Zn$_{2}$Rh$_{2}$Sr in I4/mmm was studied in r2SCAN meta-GGA, where its ρλ along the worst axis equals 26.1 ×10⁻¹⁶ Ω m².
Within r2SCAN meta-GGA, ZrY$_{4}$N$_{5}$ in I4/m is found to have a bulk resistivity at room temperature of 23.0 μΩ cm.
Within r2SCAN with HSE06 band edges, Mn on Zr's site in ZrP2O7 in Pnnm (remark: further charges may be stable; The perfect crystal gains by a distortion that a defect or a carrier set off in another calculation, so it is probably unstable at 0 K, and these numbers are for the undistorted form) is found to have a N$_{unpaired}$ (q = 0) of 3, a N$_{unpaired}$ (q = -1) of 4 and a N$_{unpaired}$ (q = -2) of 5.
Within r2SCAN meta-GGA, Zn$_{4}$TlLi$_{3}$F$_{12}$ in Im$\bar{3}$ is found to have a convex hull distance ΔE$_{hull}$ of 43 meV atom⁻¹, a cohesive energy of the solid of 3.82 eV per atom, a mass density of 5.30 g/cm^3 and a formation enthalpy with spin-orbit coupling of -2.652 eV per atom.
Within r2SCAN meta-GGA, a Zr$_{3}$In/AlN (000$\bar{1}$) Schottky junction is found to have an energy per unit interface area of 1.09 J m⁻².
Rb2Ca2NpO6 in C2/m was studied in r2SCAN+U, where its mean Bader effective charge Q$_{B}$ of Rb equals 0.85 e, its mean Bader effective charge Q$_{B}$ of Ca equals 1.57 e, its mean Bader effective charge Q$_{B}$ of Np equals 2.74 e and its mean Bader effective charge Q$_{B}$ of O equals -1.26 e.
Within r2SCAN+rVV10, Ga$_{2}$Se$_{5}$ in I4/m (at a temperature of 300 K) is found to have a phonon frequency below which 50% of the heat is carried for a grain size of 100 nm of 53 cm⁻¹ and a phonon frequency below which 90% of the heat is carried for a grain size of 100 nm of 141 cm⁻¹.
In the lab, unstrained LuAuGe (P63mc) shows a volume of 19.68 Å³/atom (diffraction). LuAuGe in P63mc (-2% uniaxial strain along [1-100]) was studied in r2SCAN meta-GGA, where its average volume per atom equals 19.8 Å³/atom.
Within r2SCAN meta-GGA, ordered Cs$_{0.5}$Na$_{0.5}$Br in P4/nmm (at the lattice parameters of CsAgBr$_{2}$) (remark: doubtful) is found to have a hole effective mass m$_{h}$* harmonically averaged over directions of 1.251 m₀.
Zn$_{6}$PdHf$_{2}$ in P$\bar{3}$m1 was studied in r2SCAN meta-GGA, where its CIELAB lightness L* equals 79, its a* equals 3, its b* equals 7 and its CIE 1976 a,b chroma equals 7.
Within HSE06 hybrid DFT, $\mathrm{Zn_{i}}^{0}$ in Zn$_{3}$Hg$_{2}$S$_{4}$Se in I$\bar{4}$m2 (30-atom supercell) is found to have a largest host-atom relaxation distance of 1.500 Å.
When AlTaO4 (alumotantite, Pbcn) is measured, the density is 7.47 g/cm³. Within HSE06 hybrid DFT, AlTaO4 in P2/c is found to have a calculated E$_{g}$ (direct) of 5.61 eV, a mass density of 7.52 g/cm^3 and a decomposition energy (negative if stable) of 21 meV atom⁻¹.
ordered Mg$_{3}$In$_{0.5}$Al$_{0.5}$ in P4/mmm was studied in PET-MAD-S 1.6 (machine-learned potential), where its C44 equals 28.59 GPa, its Poisson's ratio (Voigt–Reuss–Hill average) equals 0.259, its polycrystalline longitudinal sound velocity equals 5.279 km/s, its isotropic aggregate V$_{S}$ equals 3.013 km/s and its θ$_{D}$ from elastic constants equals 359.0 K.
As measured, Ag (Fm-3m) at ambient pressure has a density of 10.5 g/cm³ (bulk). Within r2SCAN meta-GGA, Ag (silver) in Im$\bar{3}$m (2 GPa) is found to have an a-axis length of 3.245 Å, a mass density of 10.48 g/cm^3, a ⟨d$_{NN}$⟩ of 2.810 Å and an average Ag-site bond length (8 nearest neighbors) of 2.810 Å.
tetragonal yttrium niobate was studied in WC, where its formation energy equals -3.42 eV per atom.
LaVP$_{2}$O$_{8}$ in C2 was studied in r2SCAN+U, where its abs(C$_{Q}$) for V equals 9.87 MHz, its max. NQR freq. (V) equals 2.07 MHz, its zz component of the P electric-field-gradient tensor in its principal axis system equals -1.20 ×10²¹ V/m² and its asymmetry parameter of the electric field gradient at P equals 0.78.
Within HSE06 with spin–orbit coupling, hole transport in BeLiSb in P6$_{3}$mc is found to have a thermopower at 300 K for a doping level of 1e+18 cm⁻³ of 353 μV/K, a thermopower at 300 K for a doping level of 1e+19 cm⁻³ of 182 μV/K and a thermopower at 300 K for a doping level of 1e+20 cm⁻³ of 69 μV/K.
Pa$_{2}$MgO$_{6}$ in Pnnm was studied in r2SCAN meta-GGA, where its mean Bader basin volume V$_{Bader}$ of Mg equals 4.7 Å^3, its mean Bader basin volume V$_{Bader}$ of Pa equals 16.3 Å^3 and its mean Bader basin volume V$_{Bader}$ of O equals 16.2 Å^3.
In$_{2}$La$_{2}$Se$_{5}$S in Cm was studied in r2SCAN+D3(BJ), where its lowest ω$_{opt}$(Γ) (< 0 if imaginary) equals 32.60 cm⁻¹.
Sc2HfPt2 in P-3m1 was studied in PET-MAD-S 1.6 (machine-learned potential), where its average volume per atom equals 20.4 Å³/atom.
Within r2SCAN meta-GGA, Cu$_{4}$As in I4/m (uniaxial [110] strain of +1.2%) is found to have a lowest ω$_{opt}$(Γ) (< 0 if imaginary) of 111.4 cm⁻¹.
crystalline W$_{3}$AlC$_{4}$ on amorphous ZrO$_{2}$, with 4.5 interfacial O atoms per nm² was studied in r2SCAN meta-GGA (remark: a learned potential made the glass; this method failed its lab check), where its Φ$_{m}$,eff equals 3.941 eV.
TiSiO$_{4}$ (titanium orthosilicate) in Cmmm (+4.5% [010]/[001] shear strain) was studied in DFT (PBEsol), where its lowest ω$_{opt}$(Γ) (< 0 if imaginary) equals 86.97 cm⁻¹, its mean κ$_{lat}$ (T = 300 K) equals 23.20 W m-1 K-1 and its κ$_{l}$,avg (300 K, no isotope scattering) equals 23.36 W m-1 K-1.
NbYbSr$_{2}$O$_{6}$ in P2$_{1}$/c was studied in HSE06 hybrid DFT, where its formation energy equals -3.13 eV per atom.
A two-dimensional crystal of UB$_{2}$O$_{6}$ (uranyl metaborate) in C2 (3-layer-thick film) was studied in HSE06+D3(BJ), where its surface ionization potential equals 9.28 eV.
Pt$_{5}$Se$_{3}$S in P1 was studied in PET-MAD-S 1.6 (machine-learned potential), where its compression modulus equals 139 GPa.
Within r2SCAN shifted to the HSE06 gap, BaZnCr2O8 in R-3 is found to have a refractive index for 589 nm light polarised normal to the c axis of 2.25 and a c-axis refractive index at 589 nm of 2.18.
Cu$_{2}$PdFe in P4mm (uniaxial [100] strain of +2%) was studied in HSE06 hybrid DFT, where its calculated band gap E$_{g}$ equals 0.00 eV.
B8 aluminum arsenide (at a temperature of 300 K) was studied in r2SCAN meta-GGA, where its third-order force as a percentage of the second-order force for classical thermal displacements equals 20, its percentage of the inverse lifetime of heat-carrying phonons due to four-phonon collisions equals 7 and its coherence contribution to lattice thermal conductivity in percent equals 6.
Within PET-OMat-S (machine-learned potential), ordered GeS$_{0.25}$Te$_{0.75}$ in C2/m is found to have a lowest ω$_{opt}$(Γ) (< 0 if imaginary) of -109.5 cm⁻¹.
The (111) surface of Hf2MoSi2 in P4/mbm was studied in r2SCAN meta-GGA, where its work function Φ equals 4.29 eV.
Ga$_{4}$AuNi$_{3}$La$_{2}$ in P$\bar{4}$m2 was studied in r2SCAN meta-GGA, where its average volume per atom equals 18.2 Å³/atom.